Calculated properties

| crystal | space group | system | method | Sommerfeld parameter γ [mJ/(mol K²)] | expt. |
|---|---|---|---|---|---|
| NiWP2 | P63/mmc | - | PBEsol+DMFT | 2.424 | - |
| CrCo3S4 | P-43m | - | PBEsol+DMFT | 21.608 | - |
| Zr3TiBi2Sb2 | P3m1, No. 156 | - | PBEsol+DMFT | 8.544 | - |
| Ru3NiAl4 | Cmmm | - | PBEsol+DMFT | 9.000 | - |
| BaPd2InGe | P4/nmm, No. 129 | - | PBEsol+DMFT | 7.740 | - |
| L12 Ni3Sn | Pm-3m, No. 221 | - | PBEsol+DMFT | 9.112 | Ni3Sn (P63/mmc): Sommerfeld coefficient = 9 mJ/(mol K²) (from the heat capacity, on a polycrystal) |
| Co5Ge | Amm2, No. 38 | - | PBEsol+DMFT | 69.66 | - |
| Co5Al(10-10) | P-62m, No. 189 | 3.7 Å slab | PBEsol+DMFT | 177.18 | - |
| chromium diphosphide (CrP2) | - | (100)-oriented film, thickness t ≈ 7 Å | PBEsol+DMFT | 4.926 | - |
| Ti2Ge | I4/mcm, No. 140 | - | PBEsol+DMFT | 4.548 | - |
| VSTe | P-6m2 | - | PBEsol+DMFT | 16.965 | - |
| TiSi2-type titanium digermanide (TiGe2) | - | biaxial ε_∥ = -2%, (100) plane | PBEsol+DMFT | 2.514 | - |
| Ta3Nb | Fm-3m | - | PBEsol+DMFT | 13.036 | - |
| Co4AgSn5 | P4/mmm, No. 123 | - | PBEsol+DMFT | 42.30 | - |
| RuB | P-6m2 | - | PBEsol+DMFT | 1.390 | - |
| Co2ZrSi2 | I4/mmm, No. 139 | - | PBEsol+DMFT | 7.495 | - |
| B2 RhAl | Pm-3m | +2% uniaxial strain along [110] | PBEsol+DMFT | 1.270 | - |
| LaNiAl | C2/m, No. 12 | - | PBEsol+DMFT | 3.402 | LaNiAl (phase not stated): Sommerfeld coefficient = 1.899 mJ/(mol K²) (heat capacity) |
| LaMnAl3 | Pm-3m, No. 221 | - | PBEsol+DMFT | 5.095 | - |
| L21 TaCo2Ga | - | - | PBEsol+DMFT | 20.852 | - |
| niobium diphosphide (NbP2) | C2/m, No. 12 | under uniaxial strain of +3.6% in the [010] direction | PBEsol+DMFT | 0.657 | - |
| CrIr3 | Pm-3m, No. 221 | - | PBEsol+DMFT | 17.720 | - |
| Ti6As | P-31m, No. 162 | - | PBEsol+DMFT | 9.702 | - |
| La2AuNi2 | Immm | - | PBEsol+DMFT | 10.220 | - |